Simulation summary

1. Sc3RuGa3Ge2 [P-62m]: DFT (r2SCAN) compression modulus 109 GPa
2. LaRhGa2Si [Imm2]: DFT (r2SCAN) compression modulus 109 GPa
3. NbRh3In2 [P4/mmm, no. 123]: DFT (r2SCAN) compression modulus 187 GPa
4. CrNbO4 [I4_1md, no. 109]: r2SCAN+U compression modulus 223 GPa [observed: CrNbO4 (alloy, P42/mnm): bulk modulus 180 GPa]
5. Ni5Rh2Ir [I4/mmm, no. 139]: DFT (r2SCAN) compression modulus 231 GPa
6. Ba5Tm8Zn4O21 [I4/m, no. 87]: DFT (r2SCAN) compression modulus 139 GPa
7. Sr2CaPt2 [P4/mbm]: DFT (r2SCAN) compression modulus 51 GPa
8. Lu3SeP2 [Immm, no. 71]: DFT (r2SCAN) compression modulus 95 GPa
9. GdFeO3 perovskite: HSE06+D3 compression modulus 202 GPa [observed: bulk modulus 182.9 GPa (orthorhombic perovskite, single crystal, high-pressure single-crystal X-ray diffraction)]
10. MgTiPd2 [P4/mmm, no. 123]: DFT (r2SCAN) compression modulus 107 GPa
11. CeRh2Si2 [I4/mmm, no. 139]: DFT (r2SCAN) compression modulus 138 GPa [observed: bulk modulus 139 GPa (295 K, X-ray powder diffraction to 13 GPa)]
12. Cd2HgSTe2 [P3m1, no. 156]: DFT (PBEsol) compression modulus 46 GPa
13. SrAgSb [P-6m2]: MACE-MPA-0 (machine-learned potential) compression modulus 37 GPa
14. VRuCo2 [P4/mmm, no. 123]: MACE-MPA-0 (machine-learned potential) compression modulus 245 GPa
15. Ba3ZrS5 [I4/mcm, no. 140]: r2SCAN+rVV10 compression modulus 41 GPa
16. HfIrGe [Pnma, no. 62]: DFT (PBEsol) compression modulus 213 GPa